Computed values

The (100) facet of orthorhombic TbVO₃ (Pnma) (terminated by 2 O, with Tb beneath, from the bulk band edges) was studied in r²SCAN+U (remark: 4f levels left out), where its surface electron affinity χ equals 3.2 eV. 1T-titanium diselenide (P-3m1) was studied in HSE06 with spin-orbit coupling, where its HSE06 separation of the Weyl nodes closest to the Fermi level equals 0.00 Å⁻¹ and its log10 of the conduction electron concentration in cm⁻³ at 300 K (HSE06) equals 20.0. hexagonal Nb₂Ni₃Ge (P6₃/mmc) was studied in revTPSS, where its ΔH_f equals -0.4 eV atom⁻¹. Within r2SCAN, monoclinic CuGaAl₄ (C2/m) is found to have a real part of the relative permittivity at 633 nm of -36 and an ε_2 at 633 nm of 31. tetragonal W₄MoGe₃ (I4/mcm) (lattice fixed to that of Nb₄MoGe₃) was studied in r2SCAN, where its C33 equals 259.1 GPa, its C44 equals 53.63 GPa, its ν_VRH equals 0.325, its aggregate compressional wave velocity V_P equals 4.335 km/s, its polycrystalline transverse sound velocity equals 2.207 km/s and its Debye temperature from elastic wave velocities equals 290.4 K. triclinic Ga₅SnSb₃Te (P1) (temperature: 300, mass of: Ga, mass: 114.8) was studied in Boltzmann equation in r²SCAN+rVV10, with Ga's mass set to 114.8, where its coherence fraction κ_C/(κ_P + κ_C) at 300 K from r2SCAN BTE calculations with one element's mass modified equals 1.21 %, its four-phonon scattering fraction for heat-carrying modes at 300 K from the Boltzmann transport equation with r2SCAN and an altered atomic mass for one element equals 11.3 %, its phonon mean free path at 50% cumulative lattice thermal conductivity at 300 K (BTE, r2SCAN, one element's mass changed) equals 166.4 nm, its κ_ph,a (300 K, r2SCAN BTE, modified mass for one atomic species) equals 9.79 W/mK, its κ_L along b at 300 K (r2SCAN, phonon BTE, modified mass for one element) equals 9.92 W/mK and its κ_L along c at 300 K (r2SCAN BTE, mass of one atomic species changed) equals 9.85 W/mK. tetragonal ordered Hg₀.₇₅Cd₀.₂₅S (I-42m) was studied in r²SCAN + spin-orbit coupling (remark: The undoped crystal's own electrons and holes change the coefficient by 10 μV/K or more up to 10¹⁸ per cm³ at 300 K, up to 10¹⁹ at 600 K and up to 10²⁰ at 900 K, and the second set's often at heavier doping and lower temperature too. Those values, of which some even have their sign reversed, hang on the gap, and on giving electrons and holes the same relaxation time. r2SCAN usually makes a gap too narrow. HSE06 gives these bands a gap of 0.82 eV), where its Seebeck coefficient at zero doping and T = 300 K equals -262 μV/K, its Seebeck coefficient at zero doping and T = 600 K equals -130 μV/K and its Seebeck coefficient at zero doping and T = 900 K equals -90 μV/K. The (101) surface of Mg2Zn (Ibam) was studied in r2SCAN, where its workfunction equals 3.8 eV. Within r2SCAN, tetragonal IrCuZn₂ (P4/mmm) is found to have a Bader volume averaged over Ir sites of 18.6 Å^3, a Bader volume averaged over Cu sites of 11.6 Å^3 and a Bader volume averaged over Zn sites of 10.9 Å^3. Within r²SCAN+rVV10, rhombohedral FeCuO₃ (R-3) (remark: not the ground state) is found to have a largest on-site spin moment of 1.875 μ_B. Within r²SCAN+rVV10, the (10-11) facet of rhombohedral ordered Ba₀.₅Sr₀.₅Te₀.₅Se₀.₅ (R3m) (terminated by half a layer of Ba, with Te beneath, from the bulk band edges) is found to have a surface IP of 4.1 eV. Within HSE06, a substitutional Mn impurity at the Y site in Gd2S3-type Y2O3 (Wyckoff 4c, x = 0.26, y = 0.25, z = 0.95) is found to have a (+2/+1) thermodynamic transition level above the valence band edge of 0.52 eV, a (+2/+1) thermodynamic transition level below the conduction band edge of 3.75 eV, a (+1/0) thermodynamic transition level above the valence band edge of 1.36 eV, a (+1/0) thermodynamic transition level below the conduction band edge of 2.92 eV, a (0/-1) thermodynamic transition level above the valence band edge of 1.85 eV and a (0/-1) thermodynamic transition level below the conduction band edge of 2.43 eV. a film of Pna2₁ ZnCl₂(100) on Pmn2₁ Cu₂CdSiS₄(010) was studied in r²SCAN+rVV10, where its work of separation equals 0.631 J/m², its shortest nearest-neighbor distance across the interface equals 2.32 Å and its interface dipole Δ equals 0.734 eV. Within HSE06, monoclinic Cs₃Pr₂YSe₆ (C2/m) (remark: 4f levels left out) is found to have a computed energy band gap of 2.6 eV. hexagonal Ba₅Ga₅Sn (P-6m2) was studied in r2SCAN, where its unit-cell edge length a equals 6.065 Å, its unit cell dimension c equals 10.82 Å, its theoretical density equals 5.561 g/cm³, its average nearest-neighbor distance equals 3.122 Å, its shortest center-to-vertex distance in the Ba coordination polyhedron equals 3.502 Å and its distance from Ba to its farthest first-shell neighbor equals 4.434 Å. In experiments on Ba5Ga5Sn (P-6m2), a = 5.995, c = 10.86 Å (diffraction). Within r2SCAN, orthorhombic La₃Ga₈ (Immm) is found to have a bulk modulus K of 73 GPa. Within r2SCAN, trigonal Au₄ZnIn₂Sn₃ (P3m1) is found to have an electron occupation of the 5p subshell per indium atom of 2.1, an In 5p-band center vs. E_F (occupied states) of -3.76 eV, an electron occupation of the 5s subshell per tin atom of 1.6, a Sn 5s-band center vs. E_F (occupied states) of -7.11 eV, an electron occupation of the 5p subshell per tin atom of 2.7 and a Sn 5p-band center vs. E_F (occupied states) of -3.43 eV. monoclinic Rb₂BaSn₂Te₄ (C2/m) was studied in LDA (remark: doubtful), where its orientationally averaged effective hole mass (harmonic average) equals 0.630 m₀. Within r²SCAN+U+rVV10, Cd2VCl6 (R-3) is found to have a Cd-site V_zz of 2.92 ×10²¹ V/m², an EFG asymmetry parameter η at the Cd site of 0.00, a V-site V_zz of -0.198 ×10²¹ V/m², an EFG asymmetry parameter η at the V site of 0.01, a size of the V NMR quadrupolar coupling C_Q of 0.249 MHz and a highest NQR transition frequency for V of 0.053 MHz. Within r²SCAN+U, orthorhombic MnWO₃F₂ (Cmcm) is found to have a bulk modulus K of 96 GPa. The (100) facet of triclinic KHSe₃ (P-1) (film 18.9 angstroms in thickness) was studied in HSE06, where its computed E_g (direct) equals 1.923 eV. monoclinic Cr₃Pt₇ (C2/m) was studied in r2SCAN, where its DOS within ~0.2 eV of E_F equals 1.001 states/eV per atom, its spin polarization P close to the Fermi level equals 61.16 % and its largest on-site spin moment equals 3.270 μ_B. In the lab, Cr0.3Pt0.7 (alloy, Cu3Au type, Pm-3m) shows an ordered moment of 2.56 μB (for Cr, 298 K, Cr moment assumed equal on Cr and Pt sites, neutron diffraction and magnetization). hexagonal Zr₆CuBi₂ (P-62m) was studied in r2SCAN, where its superconducting critical temperature T_c at μ* = 0.10 equals 0.31 K and its superconducting critical temperature T_c at μ* = 0.16 equals 0.00 K. Mn_Sc in rhombohedral scandium carbodiimide (Sc₂(CN₂)₃) (R-3c) was studied in r²SCAN with HSE06 band edges, where its unpaired-spin count for q = +1 equals 3, its unpaired-spin count for q = 0 equals 4 and its unpaired-spin count for q = -1 equals 5. Within r2SCAN, monoclinic BaB₂S₄ (Cc) (temp. 300 K) is found to have a median heat-carrier MFP of 14 nm, a median group speed of heat-conducting phonon modes of 2.2 km/s and a median phonon lifetime (heat-carrying modes) of 6.8 ps. Within HSE06, monoclinic Gd₃CI₃ (P2₁/m) is found to have a computed minimum vertical gap between the valence and conduction bands of 0.26 eV and a computed energy gap including spin-orbit interaction of 0.23 eV. Within r2SCAN, trigonal ScGeIO₆ (P312) (lattice fixed to that of ScPbIO₆) is found to have an average distance from the Ge site to its 6 nearest neighbors of 2.525 Å. Within r2SCAN, rhombohedral Ta₃WB₃ (R3m) (+2.25% uniaxial deformation along [0001]) is found to have a mean ε_trans of -0.687 %. Within r2SCAN, Sc3Pd5In (P63/mcm) is found to have a size of the In NMR quadrupolar coupling C_Q of 21.6 MHz and a highest NQR transition frequency for In of 3.61 MHz. orthorhombic LaMgNiZn₂ (Imm2) was studied in r2SCAN, where its 450 nm reflectance equals 62 %, its 550 nm reflectance equals 62 %, its 633 nm reflectance equals 59 % and its 650 nm reflectance equals 59 %. Within r²SCAN with HSE06's shift, amorphous Ge33Te39Se28 (remark: a learned potential made the glass; this method failed a lab check: Tauc gap, between like materials) is found to have a computed Tauc-plot optical bandgap of 0.816 eV. a vertical MoS₂/CdI₂ heterostructure of monolayers was studied in r²SCAN+rVV10 with HSE06 band edges, where its conduction band discontinuity ΔE_c (positive if higher in MoS₂) equals -0.599 eV.